Computed values

Within PBE0@PBE, Ga2AlP3 (Imm2, No. 44) is found to have a calculated smallest valence-to-conduction band gap at the same k-point of 3.335 eV.
BaThPb2 (Fm-3m, No. 225) was studied in r²SCAN+rVV10, where its crystallographic density Dx equals 9.71 g cm⁻³, its energy of cohesion equals 4.05 eV/atom and its electronic DOS g(EF) equals 1.177 per eV per atom.
MgAl2As2S4 (P-3m1, No. 164) was studied in optB86b-vdW, where its ΔHf equals -0.97 eV/atom.
MgBe2Cl6 (C2/m) was studied in r²SCAN, of the electrons alone, at long wavelengths, where its linear birefringence equals 0.028 and its refr. index equals 1.676.
Within PET-OMat-S (machine-learned potential), TaTiCo6 (P-6m2, No. 187) is found to have a ΔHf of -0.25 eV/atom.
In experiments on unstrained MgF2 (P42/mnm), the optical gap is 11.8 eV (single crystal, approximate one-photon absorption edge). Within PBE+D3(BJ), rutile MgF2 ([001] axis strained uniaxially by -1%) is found to have a calculated band gap Eg of 7.04 eV.
CaMg7Ge4 (P-43m) was studied in PET-OMAD-S (machine-learned potential), where its bulk modulus equals 46 GPa.
Tl2BaCl4 (I4/mmm) was studied in r²SCAN+rVV10, where its ΔHf equals -1.95 eV/atom.
Within r²SCAN, Na3SbS4 (I-43m, No. 217) (remark: without LO-TO splitting) is found to have a maximum zone-center phonon frequency (no LO-TO splitting) of 378 cm⁻¹.
Within MACE-MPA-0 (machine-learned potential), TiSiC2 (R3m, No. 160) is found to have a C44 of 57.37 GPa, a Hill-averaged Poisson ratio of 0.333, a vL (polycrystal) of 8.214 km s⁻¹, a S-wave velocity of the polycrystalline material of 4.106 km s⁻¹ and a θD from elastic constants of 602.7 K.
Within r²SCAN, BaTa2V2O11 (R-3m, No. 166) is found to have a net spin moment of 0.00 Bohr magnetons per atom.
TaWVRu (F-43m, No. 216) was studied in AM05, where its N(E) within ~0.2 eV of EF equals 0.629 states/eV per atom and its mean carrier speed at the Fermi energy equals 3.024 10⁵ m/s.
K3PtAu2 (Cmcm) was studied in r²SCAN+rVV10, where its α_sol (flat surface) equals 63 %, its plasmonic quality factor −ε1/ε2 at 633 nm equals 0.15 and its reflectivity at 633 nm equals 36 %.
Within r²SCAN, Li3Pt4Al (P-6m2, No. 187) is found to have a crystallographic density Dx of 12.20 g cm⁻³, an energy relative to competing phases of 192 meV atom⁻¹, an energy of cohesion of 4.51 eV/atom and an electronic DOS g(EF) of 0.43 per eV per atom.
Within r²SCAN with the coupling to phonons, Na2AgSn (F-43m, No. 216) is found to have a Sommerfeld constant γ from r2SCAN of 5.24 mJ/(mol K²).
ordered HgTe0.5Se0.5 (P-4m2, No. 115) was studied in PBE0, where its calculated band gap Eg equals 0.00 eV.
Within r²SCAN+U, Na2CoSi4O10 (P-1, No. 2) is found to have a ΔHf of -2.74 eV/atom.
Rb2Cu2GeS4 (C222, No. 21) was studied in the Wannier-Mott model (on r²SCAN's masses and permittivity), where its exciton binding energy Eb (Wannier–Mott model) equals 0.118 eV and its exciton radius in the hydrogenic Wannier-Mott model equals 11.0 angstrom.
the Ca–Ge(110) contact with 3 ML of ZnS inserted at the interface was studied in GGA-PBEsol, where its ideal work of separation equals 1.15 J/m2.
In experiments on FeO(OH) (Pmn21), the volume is 8.19 Å³/atom (diffraction). Within r²SCAN+rVV10, ε-FeO(OH) is found to have a volume of 8.1 Å^3/atom.
Experimentally, TiIrSb (F-43m) has a smallest direct gap of 2.4 eV (powder, diffuse reflectance). half-Heusler TiIrSb was studied in HSE, where its calculated smallest valence-to-conduction band gap at the same k-point equals 2.606 eV.
Pa2NiSi3 (P-6m2, No. 187) was studied in phonons alone in PBEsol, at 300 K, where its electron MFP at 300 K equals 7.5 nm.
In experiments on unstrained BN (F-43m), the volume is 5.91 Å³/atom (diffraction). Within r²SCAN, cubic BN ((111) biaxial strain, ε = +0.5%) is found to have a volume of 6.0 Å^3/atom.
LiY2AgO4 (C2, No. 5) was studied in DD-r²SCANH with spin-orbit coupling, where its bandgap difference (lowest direct − fundamental, DD-r2SCANH) equals 2.11 eV.